Computed values

[DFT-r2SCAN] tetragonal Rh2Ir2Be3 (space group I4/mmm): computed band gap = 0.0 eV
[rev-vdW-DF2] tetragonal PtGe4 (space group P4/nbm): computed band gap = 0.0 eV
[DFT-HSE06] rhombohedral LuInO3 (space group R-3): computed band gap = 4.5 eV
[HSE06@PBE] CsCl-type cesium bromide(110) surface, 6.0 Å film: computed band gap = 5.0 eV; vs expt.: bulk CsBr (Pm-3m): band gap 7.3 eV
[DD-RSH-CAM with spin-orbit coupling] CdCl2-type cadmium bromide: computed band gap = 5.2 eV; vs expt.: optical gap 4.96 eV (lowest exciton absorption band)
[DFT-r2SCAN] hexagonal SrTlPb (space group P6_3/mmc): computed band gap = 0.0 eV
[DFT-HSE06] orthorhombic lithium calcium silicate (space group Pmc2_1): computed band gap = 7.0 eV
[DFT-PBE] cubic CaYMnH6 (space group F-43m): computed band gap = 1.4 eV